GaSb / GGA-PBEsol / GH 30.86 GPa / polycrystalline Young's modulus (Hill) 77.27 GPa / elastic modulus C11 81.15 GPa / elastic modulus C12 37.22 GPa / elastic modulus C44 38.76 GPa / polycrystalline Poisson's ratio ν (Hill average) 0.252 [expt.: shear modulus 34.2 GPa (isotropic average of measured elastic constants), Young's modulus 88 GPa (zincblende, isotropic polycrystal average), C11 88.34 GPa (cubic), C12 40.23 GPa (single crystal, 300 K), C44 43.4 GPa, Poisson's ratio 0.3 (sphalerite)]